Q: What does r²SCAN give for Zr4Co3Rh [R-3m]?
A: The unscreened plasma energy of the conduction electrons is 4.11 eV, the ħω of the lowest plasmon is 13.75 eV, the solar-weighted absorptance of an optically thick sample is 46 %, the daylight transmittance of a 10 nm film is 27 %, the hyperbolic bandwidth is 0.00 eV and the avg. Im ε_inter for λ from 800 to 2500 nm is 26.

Q: What does r2SCAN with HSE06 band edges give for H in an interstitial position in ordered ZnSiAs₀.₅P₁.₅ [C2] (in the growth regime where the defect forms most readily)?
A: The ΔEf(q = +1) with the Fermi energy at the VBM is 0.79 eV and the ΔEf(q = -1) with the Fermi energy at the VBM is 3.08 eV.

Task: estimate the r2SCAN+rVV10 result for a-In22.5Si7.7Ga4.1W2.6O63.1 (remark: a learned potential made the glass; this method failed its lab check; its conductivities tend to be low).
Answer: kAF (T = 600 K) 0.769 W/m-K

Task: estimate the r²SCAN result for Sc₅NiPd₄ [P4/mmm].
Answer: orbital-resolved DOS at EF for Sc 3d (eV⁻¹ per Sc atom) 0.63, orbital-resolved DOS at EF for Ni 3d (eV⁻¹ per Ni atom) 0.47 and orbital-resolved DOS at EF for Pd 4d (eV⁻¹ per Pd atom) 0.18

Q: What does r²SCAN give for ZrTeO₅ [C2/c]?
A: The mean atoms-in-molecules (AIM) basin volume for Zr is 10.1 Å3, the mean atoms-in-molecules (AIM) basin volume for Te is 8.3 Å3 and the mean atoms-in-molecules (AIM) basin volume for O is 14.0 Å3.

Task: estimate the r2SCAN+rVV10 result for Ta2CSe2 [P-3m1].
Answer: wavelength of the reflectance dip 490 nm and reflectance at the dip minimum 31 %

Task: estimate the r2SCAN+U+rVV10 shifted to the HSE06 gap result for KMnPuBr₆ [P-31c].
Answer: refractive index at 589 nm (E ⊥ c) 1.77 and n (E ∥ c, λ = 589 nm) 1.73

Q: What does r2SCAN+rVV10 give for IrH₂Br₆ [C2/c]?
A: The shortest H–Br distance is 1.45 Å and the shortest Ir–Br distance is 2.42 Å.

Task: estimate the r²SCAN result for BaPdCu₂Ga₄ [R-3m].
Answer: principal component of the electric field gradient at the barium site -5.68 ×10²¹ V/m², asymmetry parameter of the electric field gradient at Ba 0.00, modulus of the barium nuclear quadrupole coupling e²Qq/h 32.4 MHz, highest nuclear quadrupole resonance frequency of barium 16.2 MHz, principal component of the electric field gradient at the copper site -0.23 ×10²¹ V/m² and asymmetry parameter of the electric field gradient at Cu 0.00

Task: estimate the r2SCAN+rVV10 result for the ScSb (100)/monoclinic HfO₂ (10-1) interface (remark: this method failed a lab check: work of separation).
Answer: work of separation W_sep 1.12 J m⁻²

Experimentally, GeO2 (P3121) has a formation enthalpy of -550 kJ/mol (298 K, thermochemical tables).
Q: What does PET-MAD (a learned potential that was trained on r2SCAN), at its own relaxed structure and not DFT's give for quartz-type germania?
A: The ΔHf is -1.76 eV atom⁻¹.

In experiments on Mn2P2O7 (C2/m), the refractive index is 1.695 (at 589 nm).
Task: estimate the GGA-PBEsol result for thortveitite-type manganese(II) pyrophosphate (remark: of the electrons alone, at long wavelengths).
Answer: optical index n 1.89 and linear birefringence 0.0608